{"formula": "Sr3In2Bi3", "sg": "#63", "xc": "r²SCAN+rVV10", "mean atomic volume [A^3/atom]": 33.7}
{"formula": "Zn2SeS", "sg": "#160", "xc": "r2SCAN", "mean atomic volume [A^3/atom]": 21.1}
{"formula": "CoSb2O6", "sg": "P42/mnm", "xc": "r²SCAN+U", "mean atomic volume [A^3/atom]": 11.3, "experiment": "volume = 11.14 Å³/atom (diffraction)"}
{"formula": "BaAs2F8", "sg": "#12", "xc": "r²SCAN+rVV10", "mean atomic volume [A^3/atom]": 14.6}
{"formula": "Sc3GeN2", "sg": "#194", "xc": "HSE06", "mean atomic volume [A^3/atom]": 13.9}
{"formula": "Y9Al5S21", "sg": "#146", "xc": "r2SCAN", "mean atomic volume [A^3/atom]": 21.0}
{"formula": "Ga4BiSb3", "sg": "#121", "xc": "r2SCAN", "mean atomic volume [A^3/atom]": 29.6}
{"formula": "CaLa2Ga3", "sg": "#123", "xc": "r2SCAN", "mean atomic volume [A^3/atom]": 26.0}
{"formula": "La6Co2Pt", "sg": "#162", "xc": "PBEsol", "mean atomic volume [A^3/atom]": 30.8}
{"formula": "YMgZn5", "sg": "Pnma", "xc": "r2SCAN", "mean atomic volume [A^3/atom]": 16.9}
{"formula": "AuZn7", "sg": "#225", "xc": "r2SCAN", "mean atomic volume [A^3/atom]": 14.6}
{"formula": "VPd2Au", "sg": "#123", "case": "+1.5% uniaxial strain along [100]", "xc": "rev-vdW-DF2", "mean atomic volume [A^3/atom]": 15.3}
{"formula": "W2MoGe6", "sg": "#21", "xc": "r²SCAN+D3(BJ)", "mean atomic volume [A^3/atom]": 14.8}
{"formula": "Pb2MgSTeSe", "sg": "#8", "xc": "MACE-MPA-0 (machine-learned potential)", "mean atomic volume [A^3/atom]": 28.3}
{"formula": "LiMnIn2Br5", "sg": "#36", "xc": "r²SCAN+U+rVV10", "mean atomic volume [A^3/atom]": 28.7}
{"formula": "B20 MnSi", "sg": "#198", "xc": "PBEsol", "mean atomic volume [A^3/atom]": 11.2, "experiment": "volume = 11.82 Å³/atom (diffraction)"}